DFT results

rhombohedral MgCdZnS₃ (#160) was studied in HISS, where its theoretical Eg (direct) equals 3.362 eV. tetragonal KRb₃Li₄Te₄ (#107) was studied in HISS, where its theoretical Eg (direct) equals 3.470 eV. orthorhombic Mg₂Cd₃S₃Se₂ (#44) (under uniaxial strain of -1% in the [001] direction) was studied in PBEsol0, where its theoretical Eg (direct) equals 2.925 eV. rhombohedral Cd₃Zn₂SSe₄ (#160) was studied in SCAN0, where its theoretical Eg (direct) equals 2.500 eV. Within HSE06 hybrid DFT, tetragonal Pb₅S₂SeTe₂ (#107) is found to have a theoretical Eg (direct) of 0.943 eV. monoclinic C₃H₉ClSn (#11) (external pressure of 1 GPa) was studied in DFT-LDA, where its theoretical Eg (direct) equals 4.982 eV. Within r2SCAN+D3(BJ), trigonal KInSe₂ (#164) (in the KScSe₂ lattice) is found to have a theoretical Eg (direct) of 2.081 eV. As measured, KInSe2 (C2/c) has a band gap of 2.71 eV (film, UV/visible spectroscopy). Within r2SCAN+rVV10, tetragonal Cu₂CrSe₄ (#121) (under uniaxial strain of -1% in the [001] direction) is found to have a theoretical Eg (direct) of 0.473 eV.